First-principles data

Within hybrid DFT (HSE06), C6H6Br2O3 in C2/c is found to have a theoretical band gap of 4.08 eV.

monoclinic NaLiAu2Pb2Te4 in P2 ([100] axis strained uniaxially by -2%) was studied in DD-r2SCANH, where its theoretical band gap equals 1.48 eV.

Within hybrid DFT (HSE06), TlInS2-III in P63/mmc is found to have a theoretical band gap of 0.89 eV. As measured, TlInS2 (layered, C2/c) has a band gap of 2.28 eV (fundamental absorption edge).

Within hybrid DFT (HSE06), cubic LiNbIrAl in F-43m is found to have a theoretical band gap of 0.69 eV.

Within hybrid DFT (HSE06), cubic CuGaSn in F-43m (cell parameters taken from NiGaSn) is found to have a theoretical band gap of 0.00 eV.

Within r2SCAN+rVV10, K2InSb in Pbcm is found to have a theoretical band gap of 0.00 eV.

Within hybrid DFT (HSE06), alpha-cristobalite silica in P41212 is found to have a theoretical band gap of 7.41 eV. Experiment gives SiO2 (quartz, P3121) a band gap of 9.0 eV (approximate).

Within GW (G₀W₀@HSE06), chalcopyrite cadmium silicon arsenide in I-42d (start: HSE06) is found to have a theoretical band gap of 1.66 eV. Experimentally, it has a band gap of 1.51 eV (chalcopyrite).

Within hybrid DFT (HSE06), monoclinic Au4InSb in Cm is found to have a theoretical band gap of 0.00 eV.

La2ScRh4Sn3 in P-4m2 was studied in DFT (r2SCAN), where its theoretical band gap equals 0.00 eV.

Within hybrid DFT (HSE06), Ni2Rh6Pt in C2/m is found to have a theoretical band gap of 0.00 eV.

Within hybrid DFT (HSE06), rhombohedral lead carbonate in R3m is found to have a theoretical band gap of 4.85 eV. Experimentally, PbCO3 (Pnma) has a band gap of 4.4 eV.

Within r2SCAN+U, cubic Li4Cu3AcF12 in Im-3 is found to have a theoretical band gap of 0.00 eV.

Within hybrid DFT (HSE06), NaBrF4 in I4/mcm is found to have a theoretical band gap of 4.85 eV.

Within DFT (r2SCAN), tetragonal LaTiNbGe2 in I-4m2 is found to have a theoretical band gap of 0.00 eV.

Ge9O3N10 in P21/m was studied in DFT (r2SCAN), where its theoretical band gap equals 2.59 eV.

Within r2SCANh, monoclinic Sr4GeN4 in C2/c is found to have a theoretical band gap of 2.00 eV.

orthorhombic Sc3InN4 in Pmmm (+2.4% (010) biaxial strain) was studied in AM05, where its theoretical band gap equals 0.56 eV.

tetragonal Rb2K4Co2O5 in P42/mnm was studied in hybrid DFT (HSE06), where its theoretical band gap equals 2.86 eV.

Within hybrid DFT (HSE06), Li3BP2O8 in P-1 is found to have a theoretical band gap of 8.28 eV.

scheelite-type strontium molybdate (at the r2SCAN geometry) was studied in G₀W₀@PBE, where its theoretical band gap equals 6.11 eV.

Cs2CuVTe3S in Pca21 was studied in DFT (r2SCAN), where its theoretical band gap equals 1.01 eV.

Within r2SCAN+D4, rhombohedral BaSbO3 in R3 (cell parameters taken from BaBiO3) is found to have a theoretical band gap of 2.53 eV. When unstrained BaSbO3 (breathing-distorted cubic perovskite, Fm-3m) is measured, the smallest direct gap is 2.54 eV (powder, 300 K, diffuse reflectance spectroscopy).

Within DFT (r2SCAN), cubic MnNiZn2 in Fm-3m is found to have a theoretical band gap of 0.00 eV.